Simulation summary

(110) Ca2O7Si2Zn surface [P-421m, #113], top layer SiO, then 2 O, from the bulk band edges
functional: HSE06
VBM depth below vacuum: 7.4 eV

beta-trisilicon tetranitride, P-O pair (P_Si–O_i)
functional: r2SCAN
remark: the host may rearrange around P_Si–O_i(-3)
metastable (2-/3-) level relative to the valence band maximum: 3.24 eV

C2Ge5Sn [R3m, #160], +1.5% biaxial strain in the (0001) plane
functional: PBEsol
electronic DOS in a window of about ±0.2 eV centered on the Fermi energy: 0.099 states/eV per atom
energy difference ΔE with respect to the unstrained lattice: 4.342 meV/atom
mean in-plane stress σ∥ (positive = tensile): 2.414 GPa

BCoMgO4 [Pnma, #62], Mg-site Al (Al_Mg)
functional: r²SCAN with HSE06 band edges
unpaired-electron count n_unp at a net charge of +1: 0.00
unpaired-electron count n_unp at a net charge of 0: 1

AgB2CuS2Se2 [C2, #5], +1.6% biaxial strain in the (010) plane
functional: PET-OMat-S (machine-learned potential)
atomic volume: 17 Å³ per atom

orthorhombic lanthanum iron oxide
functional: LAK
formation energy per atom: -2.9 eV per atom
measured: formation enthalpy = -1351 kJ/mol (compiled experimental thermochemistry)

C18H32N8O2 [P-1, #2]
functional: r²SCAN+rVV10
ΔE_hull: 167 meV/atom
energy of cohesion: 4.45 eV per atom
D_calc: 1.31 g cm⁻³

(021) Ba2Ge5Pt3 surface [Ibam, #72]
functional: r2SCAN
vacuum work function: 3.6 eV

AsCdGe2MgP3 [P1, #1]
functional: r2SCAN
median photon energy hν for optical transitions: 4.188 eV

Au2MgSe3SnTe [Cm, #8]
functional: r2SCAN
formation energy per atom: -0.4 eV per atom

TlCdSbBr6 [P312], (11-20) surface, 3.6 Å film
functional: HSE06
calculated Eg: 2.9 eV

AgCCoSc2 [P4/mmm, #123]
functional: r2SCAN
bulk elastic modulus: 125 GPa

BNi6SiY2 [R-3m, #166]
functional: r2SCAN
bulk elastic modulus: 151 GPa

BFN2Sr2 [Pnma, #62], N antisite on the B site (N_B)
functional: r²SCAN with HSE06 band edges
photoluminescence linewidth at 300 K for recombination of a conduction-band electron with the defect in charge state +1: 0.88 eV

orthorhombic BeSiN2 (010) with a trigonal CaIr2P2 (10-10) overlayer
functional: r²SCAN+rVV10 with HSE06 band edges
valence band step from the substrate to the film: 2.07 eV
conduction band step from the substrate to the film: -3.76 eV

Ag5PS4Te2 [Amm2, #38]
functional: HSE06 with spin–orbit coupling
thermoelectric power of the undoped crystal parallel to the a axis at 300 K: 437 μV K⁻¹
thermoelectric power of the undoped crystal parallel to the a axis at 600 K: 346 μV K⁻¹
thermoelectric power of the undoped crystal parallel to the a axis at 900 K: 354 μV K⁻¹
Seebeck tensor component Sbb at 300 K without doping: 15 μV K⁻¹
Seebeck tensor component Sbb at 600 K without doping: 25 μV K⁻¹
Seebeck tensor component Sbb at 900 K without doping: 24 μV K⁻¹